DFT results

formula; space group; theory; remark; result; experimental value
amorphous Si86B14 oxynitride with 79% N; -; r2SCAN+rVV10; a learned potential made the glass; "longitudinal acoustic velocity 9.48 km s⁻¹; shear-wave velocity VS 5.45 km s⁻¹"; -
SmPd2Al3; P6/mmm; AM05; -; "longitudinal elastic wave velocity 5.49 km s⁻¹; shear sound velocity 3.10 km s⁻¹; T_Debye 394 K"; -
Ti2GeC MAX phase; P63/mmc; revTPSS; -; "longitudinal elastic wave velocity 7.54 km s⁻¹; shear sound velocity 4.54 km s⁻¹; T_Debye 633 K"; Debye temperature 728 K (211 MAX phase, from elastic constants)
glassy Al₀.₃₇Si₀.₃₃B₀.₃OxNy (N/(N+O) = 0.24); -; r2SCAN+rVV10; a learned potential made the glass; "longitudinal acoustic velocity 7.30 km s⁻¹; shear-wave velocity VS 4.18 km s⁻¹"; -
glassy B₂O₃-CaO (46.2 mol% CaO, balance B₂O₃); -; r2SCAN+rVV10; a learned potential made the glass; "longitudinal acoustic velocity 5.76 km s⁻¹; shear-wave velocity VS 3.06 km s⁻¹"; -
glassy Si₀.₅₆Al₀.₂₃B₀.₂₁OxNy (N/(N+O) = 0.4); -; r2SCAN+rVV10; a learned potential made the glass; "longitudinal acoustic velocity 8.07 km s⁻¹; shear-wave velocity VS 4.67 km s⁻¹"; -
cubic yttrium hexaboride; Pm3̄m, no. 221; BLYP; -; "longitudinal elastic wave velocity 8.60 km s⁻¹; shear sound velocity 4.63 km s⁻¹; T_Debye 652 K"; Debye temperature 922 K
cubic LaOs₄Sb₁₂; Im3̄, no. 204; revPBE; -; "longitudinal elastic wave velocity 4.23 km s⁻¹; shear sound velocity 2.38 km s⁻¹; T_Debye 268 K"; Debye temperature 270 K (single crystal, calorimetric, relaxation calorimetry)
AlB2-type tantalum diboride; P6/mmm, no. 191; SCAN; -; "longitudinal elastic wave velocity 6.86 km s⁻¹; shear sound velocity 4.00 km s⁻¹; T_Debye 632 K"; Debye temperature 452 K (calorimetric, low-temperature heat capacity)
scheelite calcium wolframate; -; BEEF-vdW; -; "longitudinal elastic wave velocity 4.39 km s⁻¹; shear sound velocity 2.39 km s⁻¹; T_Debye 329 K"; longitudinal speed of sound 4.697 km/s (tetragonal, 293 K, Hill average of single-crystal elastic constants), transverse speed of sound 2.466 km/s (tetragonal, 293 K, Hill average of single-crystal elastic constants), Debye temperature 349.5 K (tetragonal, 293 K, from elastic constants, Hill average of measured adiabatic single-crystal elastic constants)
cubic potassium fluoride; Fm3̄m, no. 225; optB86b-vdW; -; "longitudinal elastic wave velocity 4.77 km s⁻¹; shear sound velocity 2.68 km s⁻¹; T_Debye 326 K"; longitudinal speed of sound 4.64 km/s (298 K), transverse speed of sound 2.55 km/s (rock salt, polycrystal), Debye temperature 336 K (calorimetric, low-temperature limit)